Experimental results

[measured] CuMoH8C2N2O4 (P21/c, Z = 4, 303 K, diffraction): volume of the conventional unit cell = 686.5 Å³, or 9.54 Å³ per atom